Calculated properties

Within TASK, Au8SnS6 (Pna2_1) is found to have a theoretical E_g of 1.51 eV.
Within r²SCAN, MgNiPtZn (I-4m2) is found to have a theoretical E_g of 0.00 eV.
Within HSEsol, AgCuNiSn (Ama2) is found to have a theoretical E_g of 0.00 eV.
KCa7InSn6Te7O42 (P3) was studied in HSE, where its theoretical E_g equals 4.53 eV.
PbCdSnS3 (P3m1) was studied in HSE, where its theoretical E_g equals 0.94 eV.
TiSi2-type TiGe2 (+2% uniaxial strain along [100]) was studied in r2SCAN-L, where its theoretical E_g equals 0.00 eV. Measurements on unstrained TiGe2 (Fddd) find a band gap of 0 eV (metallic, no gap).
Within r2SCAN+rVV10, Rb2IBr (R-3m) is found to have a theoretical E_g of 4.33 eV.
CdIn4Se7 (C2/c) was studied in evGW0@r2SCAN, where its theoretical E_g equals 1.12 eV.
Within HSE, C13H13BrF3NO5 (P-1) is found to have a theoretical E_g of 4.62 eV.
Within HSE, CsBi5Co6O17 (C2) is found to have a theoretical E_g of 1.17 eV.
Within r2SCAN+D3(BJ), VPtSSe3 (P3m1) (on the lattice of TaPtSSe3) is found to have a theoretical E_g of 0.00 eV.
Within PBE0, KNaCdSnS4 (I-4) (I-4 order with 100% unlike pairs) is found to have a theoretical E_g of 3.72 eV.
Within HSE, NdRuAsO (P4/nmm) (remark: 4f levels left out) is found to have a theoretical E_g of 0.00 eV.
ThFeGaH2 (P6_3/mmc) was studied in r²SCAN, where its theoretical E_g equals 0.00 eV.
VSnO4 (I41md) (spins up-down-up-down) was studied in r²SCAN, where its theoretical E_g equals 0.71 eV.
Mg2PN3 (Cmc2_1) was studied in HSE, where its theoretical E_g equals 5.09 eV. In the lab, it shows a band gap of 5.0 eV (powder, diffuse reflectance).